First-principles data

NbNi<sub>5</sub> (space group F-43m, no. 216), at 6 GPa by PET-OMat-S (machine-learned potential) => mean atomic volume 11.6 Å^3/atom
FeNiPt(0001) (space group P3<sub>1</sub>12, no. 151) by r²SCAN => γ<sub>surf</sub> 1.89 J/m^2
HfFe<sub>6</sub>Ge<sub>6</sub> (space group P6/mmm, no. 191) by r²SCAN (remark: without LO-TO splitting) => highest-frequency Γ mode without LO–TO splitting 329 cm-1
Mo<sub>2</sub>Zn (space group P-3m1, no. 164) by LDA => basal-plane ρλ 11.60 10⁻¹⁶ Ω m², bulk resistivity × MFP, c direction 15.95 10⁻¹⁶ Ω m²
AgHg<sub>2</sub>AlS<sub>4</sub> (space group I-42m, no. 121), lanthanum atom occupying a mercury lattice site, optimal growth conditions for forming the defect by r2SCAN with HSE06 band edges => charge-state +1 formation energy (E<sub>F</sub> at the VB maximum) -0.02 eV, charge-state 0 formation energy (E<sub>F</sub> at the VB maximum) 1.53 eV
silver metasilicate (space group P2<sub>1</sub>2<sub>1</sub>2<sub>1</sub>, no. 19), +1.6% uniaxial strain parallel to [010] by r²SCAN => largest Ag–ligand distance in the first coordination shell 2.920 Å, mean transverse normal strain -0.689 %
SrCo3Si2 (space group P6/mmm) by r²SCAN => optical reflectivity R at 450 nm 37 %, optical reflectivity R at 550 nm 50 %, optical reflectivity R at 633 nm 51 %, optical reflectivity R at 650 nm 52 %
InTe (space group R-3m), sheet, 1 layer by r2SCAN+D3(BJ) => calculated energy gap 1.87 eV [experiment: InTe (P63/mmc): band gap = 1.8 eV (film, 2 layers, scanning tunnelling spectroscopy)]
Zr<sub>4</sub>Pd<sub>2</sub>O (space group Fd-3m, no. 227) by r²SCAN (remark: In frozen waves, with the same functional and other k-points, the mode nearest to the one at 64i cm⁻¹ lies at 51i, so that frequency is doubtful; In frozen waves, with the same functional and other k-points, the mode nearest to the one at 62 cm⁻¹ lies at 46, so that frequency is doubtful) => bulk modulus (K) 156 GPa
NiAuZn<sub>6</sub> (space group P4/mmm, no. 123) by r²SCAN => imaginary dielectric function ε<sub>2</sub> (interband only) at 3 eV 11, imaginary dielectric function ε<sub>2</sub> (interband only) at 5 eV 4.8
CaLaRhPt (space group Amm2, no. 38) by r²SCAN => ρλ product along the least favorable axis 144 ×10⁻¹⁶ Ω m²
Ta<sub>2</sub>Ni<sub>3</sub>Zn (space group P6<sub>3</sub>/mmc, no. 194) by r²SCAN => imaginary dielectric function ε<sub>2</sub> (interband only) at 0.5 eV 93, imaginary dielectric function ε<sub>2</sub> (interband only) at 0.75 eV 86, imaginary dielectric function ε<sub>2</sub> (interband only) at 1 eV 60, imaginary dielectric function ε<sub>2</sub> (interband only) at 1.25 eV 41, imaginary dielectric function ε<sub>2</sub> (interband only) at 1.5 eV 37, imaginary dielectric function ε<sub>2</sub> (interband only) at 2 eV 27
Sr2CaPtO6 (space group P21/c) by r²SCAN => mean atomic volume 13.8 Å^3/atom
Ni<sub>4</sub>Nb<sub>2</sub>O<sub>9</sub> (space group Pbcn, no. 60) by r2SCAN+U+rVV10 => mean atomic volume 10.5 Å^3/atom [experiment: volume = 10.57 Å³/atom (diffraction)]
La<sub>2</sub>AsSe (space group R-3m, no. 166) by r2SCAN+rVV10 => ρλ product along the least favorable axis 21.0 ×10⁻¹⁶ Ω m²
La3YO (space group Pm-3m) by HSE06 => lowest Γ-point phonon frequency excluding acoustic modes (imaginary reported as negative) 95.19 cm-1